Measured properties

When SmTlW2O8 (C2/c, 48 atoms per cell, diffraction) is measured, the cell volume is 663.3 Å³.

When FePO4 (Cmcm, 24 atoms per cell, neutron powder diffraction) is measured, the cell volume is 257.5 Å³.

Researchers measured H13C6SIN2 (P212121, 92 atoms per cell, 213 K, diffraction) and found that its cell volume is 1040 Å³.

Researchers measured K2H4Pt (P42/mnm, Z = 2, diffraction) and found that its cell volume is 251.9 Å³.

When Ti3GeC2 (P63/mmc, 12 atoms per cell) is measured, the cell volume is 145 Å³.

When SrFe2As2 (orthorhombic low-temperature phase, Fmmm, Z = 4, 60 K, X-ray powder diffraction) is measured, the cell volume is 377.6 Å³.

Researchers measured RbNaSnF6 (Pbcn, Z = 8, diffraction) and found that its cell volume is 1173 Å³.

When WC (P-6m2, Z = 1) is measured, the cell volume is 20.71 Å³.

When CuAl2O4 (spinel, Fd-3m, 56 atoms per cell, quenched from 1173 K, X-ray diffraction) is measured, the cell volume is 527.4 Å³.

When HgH4C4N2Cl2 (C2/m, Z = 2, 293 K, diffraction) is measured, the cell volume is 355.5 Å³.

Researchers measured Li3P (P63/mmc, 8 atoms per cell) and found that its cell volume is 120 Å³.

When Sb2MnBa (D023, I4/mmm, 16 atoms per cell) is measured, the cell volume is 499.5 Å³.

Researchers measured KNaThF6 (P-3, Z = 2, diffraction) and found that its cell volume is 271.9 Å³.

When Ca(OH)2 (portlandite, P-3m1, 5 atoms per cell) is measured, the cell volume is 54.48 Å³.

Researchers measured Rb2TeCl6 (K2PtCl6 type (J1_1), Fm-3m, 36 atoms per cell) and found that its cell volume is 1077 Å³.

When BiFeO3 (rhombohedrally distorted perovskite, R3c, hexagonal axes, 30 atoms per cell, single crystal, hexagonal setting, single-crystal diffraction) is measured, the cell volume is 372.5 Å³.

Researchers measured CaMg2Sb2 (Al2CaSi2 type, P-3m1, 5 atoms per cell, X-ray diffraction) and found that its cell volume is 142.6 Å³.

When C10H7O (P-1, 36 atoms per cell, 150 K, diffraction) is measured, the cell volume is 345.8 Å³.

When Cs3GaP2 (P21/c, Z = 8, diffraction) is measured, the cell volume is 1807 Å³.

Researchers measured CaB6 (Pm-3m, Z = 1, diffraction) and found that its cell volume is 71.22 Å³.

Researchers measured ZrSiO4 (I41/amd, Z = 4, diffraction) and found that its cell volume is 262.5 Å³.

Researchers measured InAgS2 (I-42d, 16 atoms per cell, diffraction) and found that its cell volume is 386.6 Å³.

Researchers measured U3O8 (Cmcm, Z = 4, diffraction) and found that its cell volume is 671.8 Å³.

Researchers measured SrNi10P6 (Cmce, 68 atoms per cell, diffraction) and found that its cell volume is 913.2 Å³.

When TiS2 (P-3m1, 3 atoms per cell, powder X-ray diffraction) is measured, the cell volume is 57.4 Å³.

Researchers measured Ti2N (delta', ThSi2 type, I41/amd, 12 atoms per cell, 298 K, composition about 38 at.% N) and found that its cell volume is 151.4 Å³.

When IrSb3 (skutterudite, Im-3, Z = 8, 298 K) is measured, the cell volume is 792.3 Å³.

When TiFe2O4 (Fd-3m, 56 atoms per cell, diffraction) is measured, the cell volume is 623.7 Å³.

Researchers measured NaSi2(HO2)3 (Fdd2, Z = 16) and found that its cell volume is 2088 Å³.

Researchers measured CsTe2O6 (R-3m, hexagonal axes, 54 atoms per cell, 298 K, neutron powder diffraction) and found that its cell volume is 839.6 Å³.

When AsSe (P21/c, 32 atoms per cell, diffraction) is measured, the cell volume is 851.6 Å³.

When BaV2Co3H2O10 (R-3m, hexagonal axes, Z = 3, 298 K, diffraction) is measured, the cell volume is 638.1 Å³.